## Ca2Ni3PtSn4 in P-4m2
DFT-r2SCAN results
calculated band gap: 0.00 eV

## Ce4MgTi3O12 in P-1
DFT-HSE06 results
calculated band gap: 1.45 eV

## CoSb2O6 in P-31m
N12 results
calculated band gap: 0.53 eV
measured: CoSb2O6 (P42/mnm): optical gap = 1.82 eV (powder, UV-visible spectroscopy)

## Ba2Pt3AgSn4 in P-4m2
HSEsol+SOC results
calculated band gap: 0.00 eV

## CaMgPd2Si2 in P-3m1
DFT-HSE06 results
calculated band gap: 0.00 eV

## LaNbO4 in I41/a
DFT-HSE06 results
calculated band gap: 5.78 eV
measured: LaNbO4 (C2/c): optical gap = 4.35 eV (from a fit that allows for excitons, at an unstated temperature, by diffuse reflectance, on a powder)

## AgSr2LaSe4 in P2/m
r2SCAN+SOC results
calculated band gap: 1.32 eV

## Rh3Zn in I4/mmm
DFT-r2SCAN results
calculated band gap: 0.00 eV

## Ca2CO4 in Pnma
DFT-HSE06 results
calculated band gap: 5.47 eV

## TiGeN2O in Cc
DFT-HSE06 results
calculated band gap: 3.99 eV

## BaSrCa5Bi2SiO6 in Cm
DFT-r2SCAN results
calculated band gap: 1.17 eV

## Ti2NbSi2 in P4/mbm, +3% axial strain in the [110] direction
HSE12s+SOC results
calculated band gap: 0.00 eV

## Y2Co4GaGe3 in P-4m2
DFT-r2SCAN results
calculated band gap: 0.00 eV

## Ba2NiO4 in I4/mmm, (001) surface, film thickness 19.3 Å
r2SCAN+rVV10 results
calculated band gap: 0.00 eV

## InSb2S4Cl in C2/m, structure relaxed with r2SCAN+rVV10
HLE17 results
calculated band gap: 2.00 eV
measured: band gap = 1.8 eV (UV-vis diffuse reflectance)

## dehydroxylated pyrophyllite (Al2Si4O11) in P-1
DFT-HSE06 results
calculated band gap: 6.12 eV

## Ba3P2O2S6 in P-3m1
GW (G0W0@r2SCAN) results
calculated band gap: 3.99 eV

## ReP2H8Br6 in Fm-3m
DFT-HSE06 results
calculated band gap: 2.83 eV

## YNi5Sn2 in Immm
DFT-r2SCAN results
calculated band gap: 0.00 eV

## YbPdSn in P-62m
DFT-HSE06 results
calculated band gap: 0.00 eV

## Ba5Al6O14 in Cmc21
an optimally tuned hybrid with spin-orbit coupling results
calculated band gap: 6.66 eV

## MoMn2Al in Fm-3m
PBEsol+SOC results
remark: doubtful
calculated band gap: 0.00 eV

## In2BP3O12 in P63/m, using the r²SCAN-relaxed structure
QSGW results
calculated band gap: 9.04 eV

## CoNi3Se4 in P-43m, -0.5% biaxial strain in the (110) plane
DFT-PBEsol results
calculated band gap: 0.00 eV